First-principles data

Within r2SCAN, orthorhombic LiCoSiO4 (Imma) is found to have an E_f of -2.28 eV/atom.

Within r2SCAN+rVV10, monoclinic Al(OH)F2·H2O (Cm) is found to have a computed band gap of 6.60 eV.

antiperovskite K3OI (under 2 GPa) was studied in PBEsol, where its a equals 5.132 Å, its theoretical density equals 3.197 g/cm³, its average nearest-neighbor distance ⟨d_NN⟩ equals 2.779 Å, its shortest center-to-vertex distance in the I coordination polyhedron equals 3.629 Å, its longest center-to-vertex distance in the I coordination polyhedron equals 3.629 Å and its relative change in volume ΔV/V_0 equals -7.566 %. In the lab, K3OI (Pm-3m) at ambient pressure shows a = 5.283 Å (diffraction structure determination).

Within PBEsol, TiSiC2 (P-4m2) (remark: without LO-TO splitting) is found to have a highest Γ-point phonon frequency of 760 cm-1.